DFT results

At the r2SCAN level, Al2NP (P3m1) shows a volume of 15.0 Å³ per atom.

According to r2SCAN+rVV10, Cl₆Tl₃Y (C2, monoclinic) has a volume of 34.7 Å³ per atom.

According to LDA, NaCl-type GaN ((110) plane strained biaxially by +1.5%) has a volume of 9.5 Å³ per atom. Experiment gives unstrained GaN (P63mc) a volume of 11.52 Å³/atom (diffraction).

At the r2SCAN level, HO₄Ra₅ (C2/m, monoclinic) shows a volume of 23.7 Å³ per atom.